{"compound": "Ni₂Ag₂In₅Bi", "space_group": "P3m1, #156", "system": "-1.5% biaxial strain in the (0001) plane", "method": "r2SCAN", "theoretical electronic band gap [eV]": 0.00}
{"compound": "demicheleite-(Br) (BiSBr)", "space_group": "Pnma", "method": "r2SCAN+rVV10", "electric field gradient Vzz at Bi [×10²¹ V/m²]": -34.5, "electric field gradient asymmetry η at the bismuth nucleus": 0.34, "absolute value of the nuclear quadrupole coupling constant of bismuth [MHz]": 352, "highest NQR transition frequency for Bi [MHz]": 58.2, "electric field gradient Vzz at S [×10²¹ V/m²]": -4.70, "electric field gradient asymmetry η at the sulfur nucleus": 0.76}
{"compound": "Ta₄Ir₅", "space_group": "Immm, #71", "method": "r2SCAN", "bulk elastic modulus [GPa]": 297}
{"compound": "NaBa₂Cu₃S₅", "space_group": "C2/m, #12", "method": "RPBE", "volume per atom [Å³ per atom]": 22.7, "experiment": "volume 21.12 Å³/atom (150 K, diffraction)"}
{"compound": "CsMgSbTe3", "space_group": "Cmc21", "method": "r2SCAN+rVV10 shifted to the HSE06 gap", "zero-frequency electronic refractive index": 3.19, "optical dielectric constant": 10.2, "589 nm refractive index": 4.18, "long-wavelength refractive-index anisotropy": 0.501, "Δn(589 nm)": 0.971, "energy at which direct absorption first reaches 1 per micrometre [eV]": 1.17}
{"compound": "Ca₄MgS₅", "space_group": "Immm, #71", "system": "electron transport", "method": "r2SCAN with spin–orbit coupling", "(PF/τ)_max (300 K) [×10¹⁰ W/(m K² s)]": 10, "(PF/τ)_max (600 K) [×10¹⁰ W/(m K² s)]": 28, "(PF/τ)_max (900 K) [×10¹⁰ W/(m K² s)]": 49}
{"compound": "Nb₅AlP₂", "space_group": "I4/mcm, #140", "method": "r2SCAN", "unscreened intraband plasma energy [eV]": 4.01, "lowest bare plasma energy over all polarisations [eV]": 3.86, "lowest plasmon frequency [eV]": 20.53, "αs (opaque sample) [%]": 42, "visible light transmittance of a 10 nm film [%]": 21, "hyperbolic bandwidth [eV]": 0.00}
{"compound": "K5(AsO4)F2", "space_group": "Amm2", "method": "r2SCAN", "convex hull distance ΔE_hull [meV atom⁻¹]": 33, "cohesive energy (E_coh) [eV per atom]": 3.88, "theoretical density [g/cm^3]": 2.74}